{"formula": "RhPdGa2", "sg": "P4/mmm", "xc": "r2SCAN meta-GGA", "E_form [eV/atom]": -0.60}
{"formula": "Sr3Au2O4", "sg": "Pnma", "xc": "r2SCAN meta-GGA", "E_form [eV/atom]": -2.05}
{"formula": "SiBi", "sg": "P63/mmc", "xc": "r2SCAN meta-GGA", "E_form [eV/atom]": 0.23}
{"formula": "Al2Ge", "sg": "Cmcm", "xc": "r2SCAN meta-GGA", "E_form [eV/atom]": 0.03}
{"formula": "EuAgBi", "sg": "P63mc", "xc": "SevenNet-0 (machine-learned potential)", "E_form [eV/atom]": -0.62}
{"formula": "W6PtNi", "sg": "P4/mmm", "xc": "r2SCAN meta-GGA", "E_form [eV/atom]": 0.13}
{"formula": "Ti5Fe3", "sg": "Cmmm", "xc": "HSE06 hybrid DFT", "remark": "doubtful: it includes the strain energy of another functional's geometry", "E_form [eV/atom]": 0.22}
{"formula": "LaTi2O6", "sg": "I-42m", "xc": "MACE-MPA-0 (machine-learned potential)", "E_form [eV/atom]": -3.08}
{"formula": "HfPd7Ge2", "sg": "I4/mmm", "xc": "r2SCAN meta-GGA", "E_form [eV/atom]": -0.64}
{"formula": "Cs2Te", "sg": "Pnma", "measured": "formation enthalpy -363 kJ/mol (at 298.15 K, by solution calorimetry)", "xc": "optB86b-vdW", "E_form [eV/atom]": -1.10}
{"formula": "Sc2NiGe", "sg": "P21/m", "xc": "r2SCAN meta-GGA", "E_form [eV/atom]": -0.74}
{"formula": "epsilon-CoSi", "measured": "formation enthalpy -24 kcal/mol (FeSi type)", "xc": "revTPSS", "E_form [eV/atom]": -0.73}